First-principles data

r²SCAN run on YHfRh2 (P4/mmm) finished: number of electrons in occupied 4d states per Y atom = 2.1, yttrium 4d band centre (filled states only, Fermi level at zero) = -3.08 eV, number of electrons in occupied 5d states per Hf atom = 2.7, hafnium 5d band centre (filled states only, Fermi level at zero) = -2.92 eV, number of electrons in occupied 4d states per Rh atom = 8.3, rhodium 4d band centre (filled states only, Fermi level at zero) = -2.98 eV
PET-OMat-S (machine-learned potential) run on stannite Cu2ZnSiTe4 (I-42m), -3% biaxial strain in the (110) plane finished: energy difference ΔE with respect to the unstrained lattice = 14.58 meV atom⁻¹, average in-plane stress (tensile positive) = -2.862 GPa
vdW-DF-cx run on monoclinic Cu2GeS3 finished: calculated minimum vertical band gap = 0.214 eV; vs lab value: band gap = 1.59 eV (exciton photoluminescence)
SevenNet-l3i5 (machine-learned potential) run on LiSnCl3 (No. 6) finished: Hill shear modulus = 5.38 GPa, Young's modulus E in the Hill approximation = 13.04 GPa, polycrystalline Poisson's ratio ν (Hill average) = 0.211, aggregate compressional wave velocity VP = 2.425 km s⁻¹, polycrystalline transverse sound velocity = 1.467 km s⁻¹, ΘD (elastic) = 154.0 K